DFT results

Within HSEsol, tephroite (Mn₂SiO₄) is found to have a Debye temperature of 532 K. When Mn2SiO4 (Pnma) is measured, the Debye temperature is 535 K (300 K, from elastic constants, derived from measured elastic moduli at T). Th3P4-type La₃Se₄ was studied in r2SCANh, where its Debye temperature equals 205 K. In the lab, La3Se4 (I-43d) shows a Debye temperature of 201 K (calorimetric, low-temperature heat capacity).